Atomic electron affinity
- nitrogen: no stable anion
- oxygen: 141 kJ/mol
- fluorine: 328 kJ/mol
- neon: no stable anion
- sodium: 53 kJ/mol
- magnesium: no stable anion
- aluminum: 42 kJ/mol
- silicon: 134 kJ/mol
- phosphorus: 72 kJ/mol
- sulfur: 200 kJ/mol